Simulation summary

- Li3FeN2 [I-42d]: HSE06 net spin moment 0.0 μB/atom
- CaWON2 [No. 1]: r²SCAN highest linear electro-optical (Pockels) coefficient 45.1 pm/V, (n³r)_max 1224 pm/V, largest n³r divided by the dielectric constant along the field 22.5 pm/V
- C3H5BrCuN3S [P21/c]: HSE06 calculated energy gap 3.6 eV
- Ti4Mo3Pt [No. 47]: PBEsol lowest zone-center optical phonon frequency (negative if imaginary) 96.34 1/cm, e-ph coupling constant 0.655, mean free path of electrons at 300 K 3.599 nm
- Mo8Fe [I4/mmm]: r²SCAN shear modulus μ 117 GPa, elastic modulus 304 GPa, Poisson's ratio ν 0.30, ρ 9.93 g/cm^3, incompressibility K 254 GPa, Ranganathan–Ostoja-Starzewski anisotropy index 0.08
- ZrCu2Zn10 [No. 2], Au_Zn (10-fold site), sublattice concentration 1/20: HSE06 DOS within ~0.4 eV of EF 0.262 states/eV per atom
- ScVAl [No. 74]: r²SCAN N(EF) 0.76 per eV per atom
- Cs2CaH2F2 [No. 139]: HSE06 calculated energy gap 4.6 eV
- BeSb2O6 [No. 136]: r²SCAN energy above the ground-state hull 22 meV/atom, cohesive energy per atom 4.62 eV atom⁻¹, ρ 6.27 g/cm^3, heat of formation with spin-orbit effects included -1.732 eV atom⁻¹
- rutile WO2 [No. 136], external pressure of 4.5 GPa: PBEsol volume per atom 11 Å3/atom [experiment: WO2 (P21/c) at ambient pressure: volume = 11.09 Å³/atom (diffraction)]
- GdMg2Ir [No. 63]: r²SCAN bulk modulus 73 GPa
- RbSnS4 [No. 14]: r2SCAN+rVV10 C44 13.0 GPa, C55 9.5 GPa, C66 16.5 GPa, C15 3.0 GPa, C25 5.4 GPa, C35 1.7 GPa
- Cd4Te3Se [No. 215], interstitial Se (Se_i) diffusion, path: the easiest: HSE06 on a learned potential's paths E_mig 0.61 eV
- Mg3V4(PO4)6 [No. 2]: r2SCAN+U and HSE06 low-frequency dielectric constant 8
- K2CuP [Cmcm], (110) surface: r2SCAN+rVV10 surface energy γ 0.5 J/m²
- Y6RuPd5 [No. 65]: r²SCAN Y 4d projected DOS at the Fermi level (states/eV per Y atom) 0.56, Ru 4d projected DOS at the Fermi level (states/eV per Ru atom) 0.65, Pd 4d projected DOS at the Fermi level (states/eV per Pd atom) 0.18
- melt-quenched amorphous AlHfLaOx (Al:Hf:La = 67:17:16): r2SCAN+rVV10 (remark: a learned potential made the glass) mass density 5.00 g/cm^3
- W7Mn [R-3m]: r²SCAN N(EF) with SOC 0.48 per eV per atom, binding energy per atom relative to free atoms (SOC included) 6.97 eV atom⁻¹
- omega-phase Zr: r²SCAN temperature derivative of thermal pressure in the a direction at 300 K 2.3 MPa/K, temperature derivative of thermal pressure in the b direction at 300 K 2.3 MPa/K, temperature derivative of thermal pressure in the c direction at 300 K 1.2 MPa/K
- Mg2ZrIn5 [No. 139]: r²SCAN principal EFG component Vzz at the Mg site 0.92 ×10²¹ V/m², η of the EFG at Mg 0.74, absolute value of the nuclear quadrupole coupling constant of magnesium 4.43 MHz, maximum magnesium nuclear quadrupole resonance (NQR) frequency 1.22 MHz, principal EFG component Vzz at the Zr site -1.82 ×10²¹ V/m², η of the EFG at Zr 0.00
- Hf2TiO6 [No. 136]: r²SCAN shear modulus μ 112 GPa, elastic modulus 289 GPa
- TaWS3Te [No. 156], +3% axial strain in the [1-100] direction: r2SCAN+D3(BJ) volume per atom 21 Å3/atom
- B1 ScSe, biaxially strained by +2% in the (001) plane: MACE-MPA-0 (machine-learned potential) strain energy 9.144 meV/atom, mean biaxial stress (tension positive) 3.376 GPa
- gallium nitride/a-Be0.7Ga0.3O1.15 interface: r2SCAN with hybrid band edges (remark: a learned potential made the glass; this method failed a lab check: barrier for electrons) ΔEc (Be0.7Ga0.3O1.15 relative to GaN) 1.717 eV
- Y2OS2(10-2) slab [No. 14], S termination above Y, from the bulk band edges: HSE06 CBM depth below vacuum 2.6 eV
- CuCoP [No. 216]: PBEsol volume per atom 12 Å3/atom
- SrSnN [No. 129]: r²SCAN interband contribution to ε2 at 3 eV 5.7, interband contribution to ε2 at 5 eV 7.3
- La3ZnN [P4/mbm]: r2SCAN+rVV10 n(La 5d) per atom summed over filled states 2.1, mean energy of the filled lanthanum 5d states measured from the Fermi level -1.51 eV, n(La 4f) per atom summed over filled states 0.2, mean energy of the filled lanthanum 4f states measured from the Fermi level -1.83 eV, n(Zn 3d) per atom summed over filled states 9.9, mean energy of the filled zinc 3d states measured from the Fermi level -6.77 eV
- Tl5Cd2Cl12 [No. 12]: r2SCAN+rVV10 total spin magnetic moment with spin-orbit coupling 0.98 μB per formula unit
- Sb8S9 [No. 166], -0.8% axial strain in the [1-100] direction: SevenNet-l3i5+D3(BJ) (machine-learned potential) strain energy 0.195 meV/atom, stress along the uniaxial loading direction (positive for tension) -0.320 GPa
- ScHfAu4 [No. 123]: r²SCAN interband contribution to ε2 at 3 eV 15, interband contribution to ε2 at 5 eV 12
- Rb2LiNpCl6 [No. 12]: r2SCAN+U net spin moment 0.4 μB/atom